Computed values

We ran RPBE on the (11-20) surface of In6Sn7 (space group R-3m) and found that its work function is 3.94 eV.

When monoclinic PaTmSe4 (space group C2/m) is calculated with HSE06 (remark: 4f levels left out), the computed band gap is 1.92 eV.

We ran r2SCAN+rVV10 on triclinic C12H8Br2CuN2O5 (space group P-1) and found that its electrons per atom (filled shells, N 2p) is 3.6, its band centre from the valence band top (filled shells, N 2p) is -5.35 eV, its electrons per atom (filled shells, H 1s) is 0.6, its band centre from the valence band top (filled shells, H 1s) is -6.36 eV, its electrons per atom (filled shells, Cu 3d) is 9.2 and its band centre from the valence band top (filled shells, Cu 3d) is -1.99 eV.

We ran phonons at Γ and the response to a field (r2SCAN) on orthorhombic ZnCu2GeTe2S2 (space group Pmn21) and found that its static permittivity, as AMSET was given it is 12.0 and its polar phonon's effective energy is 28 meV.

When the (103) face of orthorhombic Sc3P2S (space group Immm) is calculated with r2SCAN, the surface energy is 0.78 J/m2.

When tetragonal Sn6Co4Ca (space group I-42m) is calculated with r2SCAN, the permittivity at 633 nm (ε1) is 15 and the permittivity at 633 nm (ε2) is 23.

When ScSi on Si(111), with segregated Te is calculated with r2SCAN, the interface energy is 0.969 J/m².

When tetragonal KN3 (space group I4/mcm) is calculated with r2SCAN, the bulk modulus is 24 GPa. In the lab, it shows a bulk modulus of 18.6 GPa.

When monoclinic CrFeKF6 (space group C2/c) is calculated with r2SCAN+U, the Curie temperature is 7.9 K, the mean field temperature is 27 K, the Curie Weiss temperature is 26 K and the magnon bandwidth is 8.2 meV.

When tetragonal CaC2 (space group P42/mnm) is calculated with r2SCAN+rVV10, the lowest optical phonon at the zone centre (negative if imaginary) is -82.75 cm⁻¹.

We ran PBEsol on tetragonal Pd2Pt7Cu5W2 (space group I-42m) and found that its formation energy is -0.12 eV/atom.

When inverse Heusler CoFe2Si (space group F-43m) is calculated with PBEsol, the net magnetic moment is 1.22 μB/atom. Experimentally, CoFe2Si (F-43m) has a saturation moment per atom of 1.248 μB (inverse Heusler Xa (Hg2CuTi type)).

We ran r2SCAN+rVV10 on CaLa2YSe4 (space group P2/m) and found that its bulk modulus is 72 GPa.

We ran r2SCAN shifted to the HSE06 gap on monoclinic SnTiSr2O6 (space group C2/m) and found that its onset of direct absorption at 1 per μm is 4.89 eV, its computed onset above band gap is 0.20 eV, its onset of direct absorption at 10 per μm is 5.13 eV, its direct absorption at 589 nm is 0.00 per μm and its efficiency of an ideal solar cell 0.5 μm thick by direct absorption is 0.0 %.

We ran PBEsol on tetragonal Bi2Zr4Sb (space group I-42d) and found that its density of states within about 0.4 eV of the Fermi level is 0.755 states/eV per atom.

When InGaS3 (space group Cmc21) is calculated with r2SCAN+rVV10, the hole density of states mass is 3.7 m_e, the effective density of valence states at 300 K is 1.8e+20 per cm³ and the distance to the next valence band is 0.02 eV.

We ran r2SCAN+rVV10 on tetragonal BaNb7O9(001) on top of titanium dioxide (100) [P42/mnm] (remark: this method failed a lab check: work of separation) and found that its work of separation is 1.04 J/m².

We ran r2SCAN with spin–orbit coupling on schreibersite (NiFe2P) and found that its orbital moments (spins along c, Ni) is 0.006 μB and its orbital moments (spins along a, Ni) is 0.010 μB.

We ran r2SCAN on orthorhombic Y2CaS3 (space group Immm) and found that its unscreened plasma energy of free electrons is 5.18 eV, its least unscreened plasma energy over polarisations is 4.22 eV, its lowest plasmon is 2.51 eV, its width of clear window above plasmon is 1.66 eV, its plasmonic quality −ε1/ε2 at 633 nm is 2.8 and its sunlight absorbed by an opaque piece is 34 %.

When hole carriers in tetragonal Pt3DyB (space group P4mm) is calculated with HSE06, the Seebeck coefficient at 300 K (doping 1e+18 per cm³) is 2 μV/K, the Seebeck coefficient at 300 K (doping 1e+19 per cm³) is 2 μV/K, the Seebeck coefficient at 300 K (doping 1e+20 per cm³) is 2 μV/K and the Seebeck coefficient at 300 K (doping 1e+21 per cm³) is 3 μV/K.

When rutile GeO2 is calculated with SCAN, the density is 6.20 g/cm³. Measurements on it find a density of 6.239 g/cm³ (α, tetragonal, 293 K).

We ran r2SCAN+rVV10 on tetragonal SnTi2O6 (space group P42/mnm) and found that its density is 5.26 g/cm³, its energy above competing phases is 35 meV/atom and its cohesive energy is 6.25 eV/atom.

We ran r2SCAN on BaNb2O6 (space group C2221) (at 300 K) and found that its frequency below which heat is carried in 100 nm grains (50%) is 57 cm-1 and its frequency below which heat is carried in 100 nm grains (90%) is 339 cm-1.

We ran r2SCAN+rVV10 on silica(001) [P41212] on top of Nowotny–Juza lithium zinc nitride (110), lattice match 3 and found that its shortest distance across is 1.71 Å.